Q: What does r2SCAN+SOC give for monoclinic ZrTe₅ (Cm) (remark: The undoped crystal's own electrons and holes change the coefficient by 10 μV/K or more up to 10¹⁸ per cm³ at 300 K, up to 10¹⁹ at 600 K and up to 10²⁰ at 900 K, and the second set's often at heavier doping and lower temperature too. Those values hang on the gap, and on giving electrons and holes the same relaxation time. r2SCAN usually makes a gap too narrow. HSE06 gives these bands a gap of 0.29 eV)?
A: The σ/τ in the direction of maximum conductivity at zero doping and T = 300 K is 0.057 ×10¹⁸ per Ω m s, the σ/τ in the direction of maximum conductivity at zero doping and T = 600 K is 1.4 ×10¹⁸ per Ω m s, the σ/τ in the direction of maximum conductivity at zero doping and T = 900 K is 5.5 ×10¹⁸ per Ω m s, the electrical conductivity divided by relaxation time (undoped, second-best conducting axis, 300 K) is 0.055 ×10¹⁸ per Ω m s, the electrical conductivity divided by relaxation time (undoped, second-best conducting axis, 600 K) is 1.2 ×10¹⁸ per Ω m s and the electrical conductivity divided by relaxation time (undoped, second-best conducting axis, 900 K) is 4.5 ×10¹⁸ per Ω m s.

Task: estimate the DFT (r2SCAN) result for orthorhombic Bi₂TiHf₂ (Cmc2₁).
Answer: μ_0M_s 0.030 T and spin polarization at E_F -43 %

Q: What does DFT (r2SCAN) give for triclinic CdBaP₂O₇ (P1̄)?
A: The K_0 is 73 GPa.

Q: What does r2SCAN+rVV10 give for triclinic C₂₂H₂₆F₆N₆O₈PtS₂ (P1̄)?
A: The energy above the hull (EAH) is 309 meV/atom, the E_coh per atom is 4.67 eV atom⁻¹, the ρ is 2.07 g/cc and the formation energy per atom including spin-orbit coupling is -0.450 eV atom⁻¹.

Task: estimate the DFT (r2SCAN) result for orthorhombic RhMgSi₂ (Cmcm).
Answer: ε_1 at 633 nm 7.7 and imaginary part of the dielectric function at 633 nm 17

Q: What does DFT (r2SCAN) give for cubic FeHfSb (F4̄3m)?
A: The mean net atomic charge of Hf from Bader analysis is 1.42 e, the mean net atomic charge of Fe from Bader analysis is -0.72 e and the mean net atomic charge of Sb from Bader analysis is -0.71 e.

Task: estimate the r2SCAN+SOC result for monoclinic ScBiNa₂S₄ (P2/m).
Answer: spin-splitting energy ΔE (VB) 0.00 meV, α (VB spin splitting) 0.00 eV Å, CB spin splitting 0.00 meV and SOC-induced spin-splitting parameter α (conduction band) 0.00 eV Å

Task: estimate the WC result for tetragonal Tl₂KCsSe₄ (I422).
Answer: mixing energy relative to KTlSe₂ and CsTlSe₂ in the I4/mcm structure 11.26 meV/atom

Q: What does DFT (r2SCAN) give for orthorhombic GeMo₂N₄ (Aem2)?
A: The ρ is 6.70 g/cc, the E_coh per atom is 5.31 eV atom⁻¹ and the density of states at the Fermi level is 0.02 per eV per atom.

Q: What does HISS give for orthorhombic PbSi₄C₂Ge₃ (Imm2)?
A: The volume per atom is 17.7 Å3/atom.

Q: What does SevenNet-l3i5 (machine-learned potential) give for a (100)-oriented tetragonal Cu₂YbSi₂ surface (I4/mmm) (5.9 Å slab)?
A: The surface energy σ is 1.17 J m-2.

Q: What does hybrid DFT (HSE06) give for tetragonal AuGeAs₂ (I4̄2d)?
A: The theoretical energy gap is 0.00 eV.

Task: estimate the r2SCAN+U result for Mg2CoO4 (Fd-3m).
Answer: EFG V_zz (Mg) 0.47 ×10²¹ V/m², EFG asymmetry parameter η at the Mg site 0.04, Mg NQCC (absolute value) 2.26 MHz, highest zero-field quadrupole resonance frequency of the Mg nuclei 0.678 MHz, EFG V_zz (Co) -0.21 ×10²¹ V/m² and EFG asymmetry parameter η at the Co site 0.88

Q: What does r2SCAN+U+rVV10 give for perovskite VYO₃ (Pnma)?
A: The volume per atom is 11.2 Å3/atom.
In experiments on it, the volume is 11.14 Å³/atom (diffraction).

Task: estimate the DFT (r2SCAN) result for tetragonal Zn₅Pt₂Rh (I4/mmm).
Answer: ⟨V_Bader⟩(Rh) 18.1 Å3, ⟨V_Bader⟩(Pt) 17.8 Å3 and ⟨V_Bader⟩(Zn) 11.5 Å3

Task: estimate the DFT-PBEsol result for monoclinic CdZn₃O₂Se₂ (C2).
Answer: hole eff. mass (directional harmonic avg.) 1.939 mₑ, G_VRH 26.28 GPa, VRH Young's modulus 71.85 GPa, frequency of the highest optical mode at Γ in the computed cell 452.6 cm^-1, Poisson's ratio (Voigt–Reuss–Hill average) 0.367 and longitudinal acoustic velocity (polycrystalline average) 4.574 km/s

Task: estimate the DFT (r2SCAN) result for orthorhombic Co₂MoB₄ (Immm).
Answer: CIELAB lightness L* 79, redness (a*) 0.00, CIELAB b* 7 and CIE 1976 a,b chroma 7

Q: What does r2SCAN+SOC give for electrons in Ag2HgSnS4 (I-42m) (remark: The undoped crystal's own electrons and holes change the coefficient by 10 μV/K or more up to 10¹⁸ per cm³ at 600 K and up to 10¹⁹ at 900 K, and the second set's often at heavier doping and lower temperature too. Those values hang on the gap, and on giving electrons and holes the same relaxation time. r2SCAN usually makes a gap too narrow. HSE06 gives these bands a gap of 0.96 eV)?
A: The thermopower S with 1e+18 carriers/cm³ at 300 K is -185 μV K⁻¹, the thermopower S with 1e+19 carriers/cm³ at 300 K is -66 μV K⁻¹ and the thermopower S with 1e+20 carriers/cm³ at 300 K is -25 μV K⁻¹.

Q: What does r2SCAN+rVV10 give for I4/mcm Ta2B(101) on Cmcm Sr2Ta2O7(010)?
A: The shortest distance across the interface is 1.99 Å and the interfacial dipole shift is 0.498 eV.

Q: What does DFT (r2SCAN) give for ScHfAg (Cmcm)?
A: The K_0 is 92 GPa.

Task: estimate the r2SCAN+SOC result for orthorhombic VCoNiS₄ (Imma).
Answer: net spin magnetization 0.15 T

Q: What does DFT (r2SCAN) give for K2Mg5Sn3 (I4/mmm)?
A: The ε_1 at 633 nm is 20 and the imaginary part of the dielectric function at 633 nm is 23.

Q: What does DFT (r2SCAN) give for monoclinic Sn₂ZnZr₈ (C2/m)?
A: The Drude plasma energy ħΩ_p is 2.58 eV, the square root of the mean-square Fermi velocity is 2.20 ×10⁵ m/s, the interconnect figure of merit ρλ is 17.7 ×10⁻¹⁶ Ω m², the min. plasma freq. is 2.25 eV, the highest plasma frequency ω_p in any direction is 2.87 eV and the resistivity × MFP along the best axis is 14.8 ×10⁻¹⁶ Ω m².

Q: What does r2SCAN+rVV10 give for rhombohedral AcLa₃K₄Se₈ (R3̄m)?
A: The EFG V_zz (La) is 3.87 ×10²¹ V/m², the EFG asymmetry parameter η at the La site is 0.25, the La NQCC (absolute value) is 19.3 MHz, the highest zero-field quadrupole resonance frequency of the La nuclei is 4.10 MHz, the EFG V_zz (Ac) is 10.7 ×10²¹ V/m² and the EFG asymmetry parameter η at the Ac site is 0.00.

Q: What does DFT (r2SCAN) give for tetragonal SnAl₂Y₅ (I4/mcm)?
A: The DOS(E_F) is 0.62 per eV per atom.

Q: What does DFT (r2SCAN) give for cubic Pd₃Zr (Pm3̄m)?
A: The theoretical energy gap is 0.00 eV.

Task: estimate the DFT (r2SCAN) result for orthorhombic Ga₂SrB₂O₇ (Cmcm).
Answer: high-frequency dielectric constant ε_∞ 3.00, ionic dielectric constant ε_ion 5.98, index of refraction 1.73, optical birefringence 0.071, reflectivity below the band gap 0.072 and electronic polarizability 13.3 Å³ per formula unit

Q: What does DFT (r2SCAN) give for trigonal Ga₄In₂O₉ (P3̄c1)?
A: The rms atomic displacement of indium per Cartesian direction at 0 K is 0.032 Å, the rms atomic displacement of gallium per Cartesian direction at 0 K is 0.036 Å and the rms atomic displacement of oxygen per Cartesian direction at 0 K is 0.052 Å.

Task: estimate the DFT (r2SCAN) result for tetragonal Ru₄FeTa₅ (P4/mmm).
Answer: d_NN(Ta–Fe) 2.65 Å and d_NN(Ta–Ru) 2.66 Å

Q: What does r2SCAN+rVV10 give for a (001)-oriented tetragonal Hg₄MgSe₅ surface (I4̄m2) (terminated by a half layer of Hg over Se, Hg, Se, Hg, Se and Mg and, on the other side, terminated by a half layer of Hg over Se, Hg, Se and Mg)?
A: The mean specific surface energy is 0.25 J m-2 and the azimuthally averaged mean surface stress (tensile > 0) is 0.3 N/m.

Q: What does r2SCAN+rVV10 give for matlockite-type SrIF?
A: The energy above the hull (EAH) is 0.0 meV/atom, the E_coh per atom is 4.60 eV atom⁻¹, the ρ is 4.90 g/cc and the formation energy per atom including spin-orbit coupling is -3.165 eV atom⁻¹.

Q: What does hybrid DFT (HSE06) give for Am2ClF6 (C2/m)?
A: The theoretical minimum direct band gap is 0.38 eV.